Computed values

HSE06 predicts that HfLi2Au2Hg [Cm, #8] has an atomic volume of 17.9 A^3/atom.

GFN1-xTB (tight binding) gives B3N2P [I-4m2] (at 6 GPa) an atomic volume of 7.6 A^3/atom.

HSE06 gives Ir3Si2Al [P4/mmm, #123] an atomic volume of 13.2 A^3/atom.

r2SCAN predicts that NbPtSi [P63mc] has an atomic volume of 15.5 A^3/atom. In the lab, NbPtSi (Pnma) shows a volume of 15.00 Å³/atom (diffraction).